First-principles data

According to BEEF-vdW, Ru$_3$RhAl$_8$ (space group Immm, No. 71) has a volume of 14.1 Å³/atom.
According to DFT (r2SCAN), Fe$_4$Pt$_{15}$Cu (space group P4/mmm, No. 123) has a volume of 14.6 Å³/atom.
At the DFT (r2SCAN) level, GaAlNP (space group R3m, No. 160) ((0001) plane strained biaxially by -1%) shows a volume of 15.3 Å³/atom.
According to PET-MAD-S 1.6 (machine-learned potential), KIF$_2$ (space group P6$_3$/mmc, No. 194) ((10$\bar{1}$0) plane strained biaxially by -1.5%) has a volume of 25.6 Å³/atom.
At the r²SCAN+rVV10 level, CdSnGeAsP (space group P1) shows a volume of 25.7 Å³/atom.
According to DFT-PBEsol, Mg$_2$Cd$_3$ZnS$_6$ (space group P2/m, No. 10) ([001] axis strained uniaxially by -1%) has a volume of 18.5 Å³/atom.
According to r²SCAN+SOC, AgMgSn (space group I4mm, No. 107) has a volume of 21.1 Å³/atom.
According to DFT (r2SCAN), Ge$_2$Te$_3$ (space group P$\bar{3}$, No. 147) has a volume of 40.3 Å³/atom.
At the DFT (r2SCAN) level, Na$_6$RhF$_{12}$ (space group P$\bar{1}$, No. 2) shows a volume of 13.8 Å³/atom.
According to HISS+SOC, Na2Li4PSb (space group Pmm2) has a volume of 20.6 Å³/atom.
At the r²SCAN+rVV10 level, AlZr2Te2 (space group I4/mmm) shows a volume of 23.7 Å³/atom.
At the r²SCAN+rVV10 level, a randomly substituted solid solution of Ti$_{0.238}$Hf$_{0.762}$Te$_2$ (space group P$\bar{3}$m1, No. 164) shows a volume of 30.1 Å³/atom.
According to PET-MAD-S 1.6 (machine-learned potential), AuCuIn$_4$ (space group P4/mmm, No. 123) ((110) plane strained biaxially by +1%) has a volume of 22.5 Å³/atom.
At the DFT (r2SCAN) level, zirconium monotelluride (ZrTe) (space group P4/nmm, No. 129) shows a volume of 26.4 Å³/atom. As measured, ZrTe (P-6m2) has a volume of 23.68 Å³/atom (diffraction).
At the r²SCAN+rVV10 level, Ba$_3$Sc$_2$O$_5$I$_2$ (space group I4/mmm, No. 139) shows a volume of 21.1 Å³/atom.
According to DFT (r2SCAN), aluminum(III) oxide (Al$_2$O$_3$) (space group P2$_1$/c, No. 14) has a volume of 10.5 Å³/atom. Experimentally, Al2O3 (R-3c) has a volume of 8.50 Å³/atom (diffraction).